First-principles data

At the PET-MAD-S 1.6 (machine-learned potential) level, Pd2Pt6Ga (space group Imm2) shows a formation energy of -0.25 eV/atom.
At the HSE06 level, ReO3-type tungstic oxide (+2.4% (111) biaxial strain) shows a lowest optical phonon frequency at Γ (imaginary shown as negative) of -383.6 cm-1.
According to HSE06 + SOC, positive charge carriers (holes) in zinc-blende cadmium(II) telluride (space group F-43m) has a Seebeck coefficient (1e+18 cm⁻³ doping, 600 K) of 558 μV/K, a Seebeck coefficient (1e+19 cm⁻³ doping, 600 K) of 361 μV/K, a Seebeck coefficient (1e+20 cm⁻³ doping, 600 K) of 177 μV/K and a Seebeck coefficient (1e+21 cm⁻³ doping, 600 K) of 60 μV/K.
According to r2SCAN+U, indium plutonium tin chloride (InPuSn2Cl8) (space group P-1) has an energy above the convex hull of 57 meV atom⁻¹ and a ρ of 3.78 g/cm³.
At the r2SCAN+U and HSE06 level, cobalt iron sulfide (Co5FeS8) (space group F-43m) shows an elastic constant C11 of 167 GPa, an elastic constant C12 of 78.5 GPa and an elastic constant C44 of 64.2 GPa.
According to r²SCAN, intermetallic Sc2NiAl8(113) surface (space group P4/mmm) (outermost layer 2 Al, subsurface ScAl) has a work function Φ of 4.44 eV.
According to r²SCAN, intermetallic Zr4NiGa (space group I422) has an absolute value of eQV_zz/h at the gallium nucleus of 23.7 MHz and a highest ν_NQR(Ga) of 11.9 MHz.
At the HSE06 level, a carbon substitutional on nitrogen in barium hydride nitride (Ba2NH) (space group R-3m) (remark: further charges may be stable) shows an E(2+/1+) - E_VBM of 1.49 eV, an E_CBM - E(2+/1+) of 0.50 eV, an E(1+/1-) - E_VBM of 1.60 eV and an E_CBM - E(1+/1-) of 0.38 eV.
At the r²SCAN level, intermetallic Zr2IrPt (space group Pmc2_1) shows an optical dielectric constant (real part, 633 nm) of 9.6 and an imaginary permittivity ε″ at 633 nm of 18.
According to r²SCAN, Sn substituting for P (site 2 of 2) in In3PSb2 (space group P3m1) (1 in 6) has a unit cell dimension a of 4.512 Å, a cell parameter along the c axis of 22.07 Å, an avg. dopant–NN distance (4 neighbors) of 2.819 Å and a volume change per atom of 1.368 %.
According to HSE06, MnMo5Ru2C4N4 (space group P-3m1) (dopants far apart) has a near-Fermi-level density of states (DOS, window half-width ≈ 0.4 eV) of 0.416 states/eV per atom.
According to HSE06 + SOC, positive charge carriers (holes) in calcium gallium aluminum oxide (Ca2GaAlO5) (space group Ima2) has a Seebeck coefficient (1e+18 cm⁻³ doping, 300 K) of 588 μV/K, a Seebeck coefficient (1e+19 cm⁻³ doping, 300 K) of 389 μV/K, a Seebeck coefficient (1e+20 cm⁻³ doping, 300 K) of 192 μV/K and a Seebeck coefficient (1e+21 cm⁻³ doping, 300 K) of 38 μV/K.
According to PBEsol, the (110) surface of AgBSe2 (space group I-42d) (10.0 Å film) has a surface EA of 3.90 eV.
According to PBEsol, Ga6P2NSb3 (space group P3m1) has a near-Fermi-level density of states (DOS, window half-width ≈ 0.4 eV) of 0.175 states/eV per atom.
At the r2SCAN shifted to the HSE06 gap level, barium gold fluoride (BaAu2F8) (space group I422) shows a n_o(589 nm) of 1.56 and a refractive index along the c axis at 589 nm of 1.67.
At the r²SCAN level, intermetallic HfZr3Co2 (space group Fmm2) shows an elastic constant C44 of 11.6 GPa, an elastic constant C55 of 34.8 GPa and an elastic constant C66 of 35.4 GPa.
According to r²SCAN, gadolinium bismuth oxide (Gd3BiO7) (space group P-1) has a modulus of rigidity of 71.9 GPa, a Young's modulus of elasticity of 185 GPa, a negative ratio of transverse to axial strain of 0.29, a ρ of 8.34 g/cm³, a modulus of hydrostatic compression of 146 GPa and a universal anisotropy factor A_U of 0.06.
At the PET-OMat-S (machine-learned potential) level, intermetallic Nb2TaMo3 (space group P4mm) shows an elastic stiffness c44 of 52.61 GPa, a Poisson's ratio (Voigt–Reuss–Hill average) of 0.360, a longitudinal sound velocity v_l (polycrystalline) of 5.311 km s⁻¹, a polycrystalline shear wave velocity of 2.485 km s⁻¹ and a Debye temperature from elastic constants of 324.4 K.
According to SevenNet-0+D3(BJ) (machine-learned potential), lutetium scandium aluminum oxide (Lu2ScAlO6) (space group C2/m) has a formation energy of -3.53 eV/atom.
At the r2SCAN+U+rVV10 level, cesium iron chloride (Cs3FeCl5) (space group I4/mcm) shows an atomic volume of 33.5 Å³/atom.
At the r2SCAN+rVV10 with HSE06 band edges level, a tetragonal Ga2AsP(001) [zincblende (100)]/tetragonal ZnP2(001) junction shows an E_v(Ga2AsP) - E_v(ZnP2) of 0.36 eV and an E_c(Ga2AsP) - E_c(ZnP2) of -0.01 eV.
At the r²SCAN level, intermetallic Ti2Nb3Al3 (space group Pmmm) shows an atomic volume of 16.8 Å³/atom.
At the r2SCAN+rVV10 level, FrAuPo (space group Pmma) shows a ⟨q_Bader⟩(Fr) of 0.77 e, a ⟨q_Bader⟩(Au) of -0.40 e and a ⟨q_Bader⟩(Po) of -0.37 e.
According to r2SCAN with HSE06 band edges, an oxygen interstitial in Al4SiO8 (space group C2/m) has a number of unpaired electrons in the +1 charge state of 1, a number of unpaired electrons in the 0 charge state of 0.00 and a number of unpaired electrons in the -2 charge state of 0.00.
At the PBEsol level, intermetallic CoPtNi3(11-20) surface (space group R3m) (7.7 Å slab) shows a near-Fermi-level density of states (DOS, window half-width ≈ 0.2 eV) of 1.482 states/eV per atom, a degree of spin polarisation around E_F of -72.72 % and a max. atomic spin moment m_s of 1.960 μB.
At the r2SCAN+rVV10 level, P63mc BeO(10-10) on R-3m KDyS2(10-14) shows a work of separation of 1.16 J m-2, a shortest interfacial contact distance of 2.28 Å and an interfacial dipole energy of 0.822 eV.
At the r2SCAN with HSE06 band edges level, Mg on Na's site in CsNa8B21O36 (space group I-4) (site 8g at 0.1 0.39 0.95, in the growth that favours it most) (remark: further charges may be stable) shows a ΔH_f (E_F = E_VBM + E_g/2) of 0.20 eV.
According to r2SCAN shifted to the HSE06 gap, lead mercury fluoride (Pb2HgF6) (space group Immm) has a long-wavelength refractive index of 1.80, an optical permittivity ε_opt of 3.25, an index of refraction n for 589 nm light of 1.84, a long-wavelength birefringence of 0.018, a Δn at 589 nm of 0.022 and an Abbe no. of 31.
According to r²SCAN, HfTaNi6 (space group P-6m2) has a magnetic moment of 0.00 μB per atom.
When YOF (R-3m) is measured, the formation enthalpy is -1235 kJ/mol (powder, 298 K, oxide melt drop solution calorimetry). According to r²SCAN, tetragonal yttrium oxide fluoride has a formation energy of -4.19 eV/atom.
When CsPbBr2Cl (alloy, Pnma) is measured, the band gap is 2.59 eV. When CsPbBr2Cl (phase not stated) is measured, the band gap is 2.57 eV (polycrystal). According to HSE06, CsPbBr2Cl (space group Cmcm) has a calculated minimum direct band gap of 3.93 eV, a calculated band-gap energy (incl. SOC) of 3.06 eV and a calculated min. direct gap (incl. SOC) of 3.15 eV.
According to HSE06, CdH3SI3 (space group Pm) has a calculated band-gap energy of 3.13 eV.